We ran DFT-r2SCAN on RbMnPuO6 (P312) and found that its volume per atom is 16 Å3/atom.

We ran MACE-MPA-0 (machine-learned potential) on Sr6Al4As5P3 (P1) and found that its volume per atom is 26 Å3/atom.

When SnSi2CGe2 (I-4m2) is calculated with MS-B86bl, the volume per atom is 19 Å3/atom.

When Co4Fe3Ni (P-4m2) (at 12 GPa) is calculated with DFT-PBEsol, the volume per atom is 10 Å3/atom.

When GaAl2BSb4 (P3m1) is calculated with DFT-PBEsol, the volume per atom is 26 Å3/atom.

We ran DFT-PBEsol on Hf5In3 (Cmmm) and found that its volume per atom is 21 Å3/atom.

When Ag2InBSe4 (I-4) is calculated with r2SCAN+rVV10, the volume per atom is 23 Å3/atom.

We ran DFT-PBEsol on Ta2TiSi3C6 (P3m1) (+3% biaxial strain in the (11-20) plane) and found that its volume per atom is 12 Å3/atom.

When In2NbBr4Cl2 (C2/m) is calculated with r2SCAN+rVV10, the volume per atom is 29 Å3/atom.

We ran r2SCAN+U on PuGeF6 (R-3m) and found that its volume per atom is 21 Å3/atom.

We ran DFT-r2SCAN on RbEuIrH6 (F-43m) and found that its volume per atom is 14 Å3/atom.

When AlN (F-43m) (at 6 GPa) is calculated with LAK, the volume per atom is 10 Å3/atom. In experiments on AlN (P63mc) at ambient pressure, the volume is 10.43 Å³/atom (diffraction).